Calculated properties

Q: What does r2SCAN give for Al in No. 229?
A: The ωp is 13.53 eV, the RMS Fermi velocity is 17.1 ×10⁵ m/s and the ρλ is 4.67 ×10⁻¹⁶ Ω m².
Experimentally, Al (Fm-3m) has a plasma energy of 14.98 eV and a product of resistivity and mean free path of 7.6 10⁻¹⁶ Ω m² (single crystal, by Fuchs' model, residual resistivity against thickness).

Task: estimate the r2SCAN result for Sr4Ce3PaN8 (strontium cerium protactinium nitride) in No. 166.
Answer: ωp 0.53 eV, RMS Fermi velocity 0.56 ×10⁵ m/s, ρλ 112 ×10⁻¹⁶ Ω m², ωp,min 0.52 eV, ωp,max 0.56 eV and ρ0λ along the best axis 99.2 ×10⁻¹⁶ Ω m²

Task: estimate the r2SCAN result for the Ca-Cu-Ag compound Ca6CuAg2 in No. 71.
Answer: ωp 2.57 eV, RMS Fermi velocity 3.08 ×10⁵ m/s, ρλ 25.0 ×10⁻¹⁶ Ω m², ωp,min 2.51 eV, ωp,max 2.67 eV and ρ0λ along the best axis 23.4 ×10⁻¹⁶ Ω m²

Task: estimate the r2SCAN result for MgFeIr4Ga2 in P4/mmm.
Answer: ωp 4.64 eV, RMS Fermi velocity 8.39 ×10⁵ m/s, ρλ 20.2 ×10⁻¹⁶ Ω m², ωp,min 4.02 eV, ωp,max 4.92 eV and ρ0λ along the best axis 18.2 ×10⁻¹⁶ Ω m²

Task: estimate the r2SCAN result for the Y-Mg-Pd compound YMg3Pd4 in No. 123.
Answer: ωp 5.27 eV, RMS Fermi velocity 7.92 ×10⁵ m/s, ρλ 14.9 ×10⁻¹⁶ Ω m², ωp,min 2.73 eV, ωp,max 6.16 eV and ρ0λ along the best axis 11.3 ×10⁻¹⁶ Ω m²

Q: What does r²SCAN+rVV10 give for Sr8Ag2P (strontium silver phosphide) in No. 12?
A: The ωp is 1.51 eV, the RMS Fermi velocity is 2.61 ×10⁵ m/s, the ρλ is 61.7 ×10⁻¹⁶ Ω m², the ωp,min is 1.21 eV, the ωp,max is 1.74 eV and the ρ0λ along the best axis is 52.1 ×10⁻¹⁶ Ω m².

Q: What does r2SCAN give for Sr2RuRh3Si4 (strontium ruthenium rhodium silicide) in No. 115?
A: The ωp is 3.76 eV, the RMS Fermi velocity is 5.77 ×10⁵ m/s, the ρλ is 21.1 ×10⁻¹⁶ Ω m², the ωp,min is 3.39 eV, the ωp,max is 4.41 eV and the ρ0λ along the best axis is 18.5 ×10⁻¹⁶ Ω m².

Q: What does r2SCAN give for Sc8SiTe4Se3 in R-3m?
A: The ωp is 2.93 eV, the RMS Fermi velocity is 3.92 ×10⁵ m/s, the ρλ is 24.0 ×10⁻¹⁶ Ω m², the ωp,min is 2.13 eV, the ωp,max is 3.25 eV and the ρ0λ along the best axis is 19.6 ×10⁻¹⁶ Ω m².

Task: estimate the r2SCAN result for the La-Mg-Pd compound La3Mg4Pd4 in No. 71.
Answer: ωp 3.26 eV, RMS Fermi velocity 4.10 ×10⁵ m/s, ρλ 20.1 ×10⁻¹⁶ Ω m², ωp,min 2.87 eV, ωp,max 3.69 eV and ρ0λ along the best axis 16.5 ×10⁻¹⁶ Ω m²

Task: estimate the r2SCAN result for the La-Co-Zn compound La4CoZn2 in No. 11.
Answer: ωp 2.24 eV, RMS Fermi velocity 2.55 ×10⁵ m/s, ρλ 26.5 ×10⁻¹⁶ Ω m², ωp,min 1.91 eV, ωp,max 2.52 eV and ρ0λ along the best axis 21.2 ×10⁻¹⁶ Ω m²

Q: What does r2SCAN give for the Sr-Au-Ga compound SrAu2Ga5 in No. 12?
A: The ωp is 4.93 eV, the RMS Fermi velocity is 8.18 ×10⁵ m/s, the ρλ is 17.3 ×10⁻¹⁶ Ω m², the ωp,min is 4.56 eV, the ωp,max is 5.38 eV and the ρ0λ along the best axis is 15.6 ×10⁻¹⁶ Ω m².

Q: What does r2SCAN give for Ti3ZnC (titanium zinc carbide) in No. 63?
A: The ωp is 3.04 eV, the RMS Fermi velocity is 2.99 ×10⁵ m/s, the ρλ is 16.8 ×10⁻¹⁶ Ω m², the ωp,min is 1.85 eV, the ωp,max is 4.46 eV and the ρ0λ along the best axis is 8.35 ×10⁻¹⁶ Ω m².

Q: What does r2SCAN give for the Ca-In-Sn compound Ca4InSn3 in No. 25?
A: The ωp is 2.34 eV, the RMS Fermi velocity is 5.30 ×10⁵ m/s, the ρλ is 50.5 ×10⁻¹⁶ Ω m², the ωp,min is 0.90 eV, the ωp,max is 3.49 eV and the ρ0λ along the best axis is 24.5 ×10⁻¹⁶ Ω m².

Task: estimate the r2SCAN result for Heusler Ni2HfAl in Fm-3m.
Answer: ωp 4.79 eV, RMS Fermi velocity 4.25 ×10⁵ m/s and ρλ 9.41 ×10⁻¹⁶ Ω m²

Q: What does r2SCAN give for the Sr-Ag compound SrAg in No. 62?
A: The ωp is 3.73 eV, the RMS Fermi velocity is 5.73 ×10⁵ m/s, the ρλ is 21.1 ×10⁻¹⁶ Ω m², the ωp,min is 3.10 eV, the ωp,max is 4.13 eV and the ρ0λ along the best axis is 17.5 ×10⁻¹⁶ Ω m².

Task: estimate the r2SCAN result for Mg4ZnIn7 in P-3m1.
Answer: ωp 7.16 eV, RMS Fermi velocity 11.5 ×10⁵ m/s, ρλ 11.9 ×10⁻¹⁶ Ω m², ωp,min 5.06 eV, ωp,max 8.01 eV and ρ0λ along the best axis 9.92 ×10⁻¹⁶ Ω m²

Q: What does r2SCAN give for La8Ru2C (lanthanum ruthenium carbide) in No. 12?
A: The ωp is 1.99 eV, the RMS Fermi velocity is 2.26 ×10⁵ m/s, the ρλ is 30.7 ×10⁻¹⁶ Ω m², the ωp,min is 1.62 eV, the ωp,max is 2.52 eV and the ρ0λ along the best axis is 19.9 ×10⁻¹⁶ Ω m².

Task: estimate the r2SCAN result for the Sc-Pd-Cu-Ga compound Sc4PdCuGa2 in No. 166.
Answer: ωp 3.40 eV, RMS Fermi velocity 4.06 ×10⁵ m/s, ρλ 19.2 ×10⁻¹⁶ Ω m², ωp,min 3.39 eV, ωp,max 3.40 eV and ρ0λ along the best axis 18.9 ×10⁻¹⁶ Ω m²

Q: What does r2SCAN give for CrFeAs in P-62m?
A: The ωp is 1.96 eV, the RMS Fermi velocity is 1.73 ×10⁵ m/s, the ρλ is 28.1 ×10⁻¹⁶ Ω m², the ωp,min is 1.93 eV, the ωp,max is 2.02 eV and the ρ0λ along the best axis is 24.6 ×10⁻¹⁶ Ω m².
In experiments on CrFeAs (P-62m), the plasma energy is 0.879 eV (along c, 6 K, reflectance).

Task: estimate the r2SCAN result for the Hf-Mn-Co compound Hf8MnCo2 in No. 12.
Answer: ωp 2.54 eV, RMS Fermi velocity 2.49 ×10⁵ m/s, ρλ 21.0 ×10⁻¹⁶ Ω m², ωp,min 2.29 eV, ωp,max 2.88 eV and ρ0λ along the best axis 18.4 ×10⁻¹⁶ Ω m²

Q: What does r2SCAN give for Mg2Al3B10 (magnesium aluminum boride) in No. 191?
A: The ωp is 6.14 eV, the RMS Fermi velocity is 12.2 ×10⁵ m/s, the ρλ is 16.8 ×10⁻¹⁶ Ω m², the ωp,min is 4.59 eV, the ωp,max is 6.78 eV and the ρ0λ along the best axis is 14.3 ×10⁻¹⁶ Ω m².

Task: estimate the r2SCAN result for the Hf-Pt-Zn compound HfPtZn2 in No. 63.
Answer: ωp 4.08 eV, RMS Fermi velocity 6.22 ×10⁵ m/s, ρλ 19.7 ×10⁻¹⁶ Ω m², ωp,min 3.44 eV, ωp,max 4.52 eV and ρ0λ along the best axis 17.1 ×10⁻¹⁶ Ω m²

Q: What does r2SCAN give for 6H-perovskite Ba3TiIr2O9?
A: The ωp is 1.06 eV, the RMS Fermi velocity is 1.49 ×10⁵ m/s, the ρλ is 74.2 ×10⁻¹⁶ Ω m², the ωp,min is 0.74 eV, the ωp,max is 1.50 eV and the ρ0λ along the best axis is 37.7 ×10⁻¹⁶ Ω m².

Q: What does r2SCAN give for HfTiZnC (hafnium titanium zinc carbide) in No. 160?
A: The ωp is 3.77 eV, the RMS Fermi velocity is 3.90 ×10⁵ m/s, the ρλ is 15.2 ×10⁻¹⁶ Ω m², the ωp,min is 3.05 eV, the ωp,max is 4.08 eV and the ρ0λ along the best axis is 12.9 ×10⁻¹⁶ Ω m².